DFT results

DFT (r2SCAN) gives Heusler MnRu₂Si a 50 K vibrational entropy of 3.6 J/(mol K), a 100 K vibrational entropy of 22.4 J/(mol K), a 200 K vibrational entropy of 66.4 J/(mol K), a 298 K vibrational entropy of 100.0 J/(mol K), a 600 K vibrational entropy of 166.0 J/(mol K) and a 1000 K vibrational entropy of 216.0 J/(mol K).
DFT (r2SCAN) gives Ca3Ge(SO4)2(OH)6·3H2O in P63/mmc a C_V at 50 K of 74 J/(mol K), a C_V at 100 K of 200 J/(mol K), a C_V at 200 K of 378 J/(mol K), a C_V at 298 K of 490 J/(mol K), a C_V at 600 K of 658 J/(mol K) and a C_V at 1000 K of 738 J/(mol K).
r²SCAN+U predicts that the strontium manganese iron oxide Sr₈MnFe₇O₂₄ in Pm3̄m has an energy above the hull (EAH) of 5 meV/atom, a Fermi-level density of states of 0.13 per eV per atom, a bare electronic specific heat coefficient γ of 12.0 mJ/(mol K²) and a density of 5.59 g/cm3.
DFT (r2SCAN) predicts that LBO (B₃LiO₅) has a 50 K vibrational entropy of 3.6 J/(mol K), a 100 K vibrational entropy of 18.0 J/(mol K), a 200 K vibrational entropy of 55.8 J/(mol K), a 298 K vibrational entropy of 94.5 J/(mol K), a 600 K vibrational entropy of 198.0 J/(mol K) and a 1000 K vibrational entropy of 296.1 J/(mol K). When it is measured, the standard entropy is 96.2 J/(mol K) (orthorhombic, 298 K).
DFT (r2SCAN) gives ClCrO₃Rb in P2₁/c a 50 K vibrational entropy of 37.2 J/(mol K), a 100 K vibrational entropy of 82.8 J/(mol K), a 200 K vibrational entropy of 147.0 J/(mol K), a 298 K vibrational entropy of 191.4 J/(mol K), a 600 K vibrational entropy of 281.4 J/(mol K) and a 1000 K vibrational entropy of 353.4 J/(mol K).
PBEsol+DMFT gives the calcium cobalt tin silicide Ca₂Co₂SnSi in P4mm (superlattice, 1/1 stacking) a Sommerfeld coefficient of 15.444 mJ/(mol K²).
DFT (r2SCAN) gives the lithium praseodymium oxide LiPrO₂ in P2₁/c a C_V at 50 K of 10.8 J/(mol K), a C_V at 100 K of 32.0 J/(mol K), a C_V at 200 K of 64.8 J/(mol K), a C_V at 298 K of 80.4 J/(mol K), a C_V at 600 K of 94.0 J/(mol K) and a C_V at 1000 K of 97.6 J/(mol K).
DFT (r2SCAN) gives MgV2Pd8 in C2/m an energy above the hull (EAH) of 40 meV/atom, a cohesion energy of 4.32 eV per atom, a Fermi-level density of states of 0.76 per eV per atom, a bare electronic specific heat coefficient γ of 19.8 mJ/(mol K²) and a density of 9.93 g/cm3.
PBEsol with spin–orbit coupling predicts that rock salt CTa in Fm3̄m has a superconducting pairing gap of 1.2 meV, a relative spread of SC gap values of 25 %, a London length λ_L of 32 nm, a superconducting coherence length of 91 nm, a renormalized Sommerfeld coefficient γ_0(1 + λ_ep) of 2.6 mJ/(K² mol of formula units) and a N(E_F) for both spins of 0.31 per eV per atom. When it is measured, the Sommerfeld coefficient is 3.1 mJ/(mol K²) (from the normal state's heat capacity, on a pressed powder).
DFT (r2SCAN) gives the yttrium platinum silicide Y₂PtSi₂ in P4/mbm an energy above the hull (EAH) of 58 meV/atom, a cohesion energy of 5.73 eV per atom, a Fermi-level density of states of 0.34 per eV per atom, a bare electronic specific heat coefficient γ of 4.00 mJ/(mol K²), a density of 7.44 g/cm3 and a SOC-corrected formation energy of -1.073 eV per atom.
r²SCAN+rVV10 gives Ni2SbTe2 in P63/mmc a C_V at 50 K of 43.0 J/(mol K), a C_V at 100 K of 86.5 J/(mol K), a C_V at 200 K of 112.5 J/(mol K), a C_V at 298 K of 119.0 J/(mol K), a C_V at 600 K of 123.5 J/(mol K) and a C_V at 1000 K of 124.0 J/(mol K).
DFT (r2SCAN) gives the titanium zinc nitride Ti₃ZnN in Cmcm an energy above the hull (EAH) of 0.0 meV/atom, a cohesion energy of 5.07 eV per atom, a Fermi-level density of states of 0.66 per eV per atom, a bare electronic specific heat coefficient γ of 7.80 mJ/(mol K²) and a density of 5.48 g/cm3.
PBEsol+DMFT at 600 K with a fixed double counting gives the Ta-Mn compound Ta₅Mn₃ in P4/mmm a magnetic-ion contribution to the states at the poorer edge of the DMFT gap (0 if there is no gap or a wide band sets it) of 0.00 % and an electronic heat capacity coefficient by DMFT of 7.76 mJ/(mol K²).
DFT (r2SCAN) predicts that the V-W-Cr compound V₆WCr₅ in Cmmm has an energy above the hull (EAH) of 59 meV/atom, a cohesion energy of 4.41 eV per atom, a Fermi-level density of states of 1.04 per eV per atom, a bare electronic specific heat coefficient γ of 29.5 mJ/(mol K²), a density of 7.99 g/cm3 and a SOC-corrected formation energy of 0.042 eV per atom.
DFT (r2SCAN) gives the Sc-Ag-Ga compound Sc₄Ag₃Ga in P4/mmm an energy above the hull (EAH) of 19 meV/atom, a cohesion energy of 3.81 eV per atom, a Fermi-level density of states of 0.69 per eV per atom, a bare electronic specific heat coefficient γ of 13.04 mJ/(mol K²) and a density of 6.06 g/cm3.
r²SCAN+U predicts that BaNiO₈Se₂ in R3̄ has a C_V at 50 K of 49 J/(mol K), a C_V at 100 K of 109 J/(mol K), a C_V at 200 K of 181 J/(mol K), a C_V at 298 K of 222 J/(mol K), a C_V at 600 K of 272 J/(mol K) and a C_V at 1000 K of 288 J/(mol K).
r²SCAN, harmonic, at constant volume gives Ba2InSbO6 in Fm-3m a r2SCAN harmonic phonon heat capacity at 298 K of 206 J/(mol K).
DFT (r2SCAN) gives the rubidium ruthenium iridium arsenide RbRuIrAs₂ in I4̄m2 an energy above the hull (EAH) of 0.0 meV/atom, a cohesion energy of 4.55 eV per atom, a Fermi-level density of states of 0.23 per eV per atom, a bare electronic specific heat coefficient γ of 2.70 mJ/(mol K²), a density of 7.65 g/cm3 and a SOC-corrected formation energy of -0.557 eV per atom.
r²SCAN+rVV10 predicts that brannerite-type MgO₆V₂ has a C_V at 50 K of 20.7 J/(mol K), a C_V at 100 K of 63.0 J/(mol K), a C_V at 200 K of 125.1 J/(mol K), a C_V at 298 K of 159.3 J/(mol K), a C_V at 600 K of 200.7 J/(mol K) and a C_V at 1000 K of 215.1 J/(mol K). Experiment gives it a heat capacity of 39.47 cal/(mol K) (298 K).
PBEsol+DMFT predicts that AsBHfTi in P6₃mc (in the HfTiAsP lattice) has a Sommerfeld coefficient of 4.200 mJ/(mol K²).
PBEsol+DMFT gives WCo5 in P-62m (on the lattice of CuCo5) a Sommerfeld coefficient of 35.424 mJ/(mol K²).
r²SCAN+rVV10 gives AgP₂ScSe₆ in P3̄1c a C_V at 50 K of 93 J/(mol K), a C_V at 100 K of 157 J/(mol K), a C_V at 200 K of 208 J/(mol K), a C_V at 298 K of 228 J/(mol K), a C_V at 600 K of 243 J/(mol K) and a C_V at 1000 K of 247 J/(mol K).
r²SCAN+rVV10 gives the thallium manganese tin telluride Tl₂MnSnTe₄ in I4̄2m a 50 K vibrational entropy of 112.0 J/(mol K), a 100 K vibrational entropy of 216.0 J/(mol K), a 200 K vibrational entropy of 342.4 J/(mol K), a 298 K vibrational entropy of 419.2 J/(mol K), a 600 K vibrational entropy of 557.6 J/(mol K) and a 1000 K vibrational entropy of 659.2 J/(mol K).
DFT (r2SCAN) predicts that the lanthanum cobalt rhodium germanide La₂CoRhGe₄ in Amm2 has an energy above the hull (EAH) of 0.0 meV/atom, a cohesion energy of 4.99 eV per atom, a Fermi-level density of states of 0.42 per eV per atom, a bare electronic specific heat coefficient γ of 7.84 mJ/(mol K²) and a density of 7.58 g/cm3.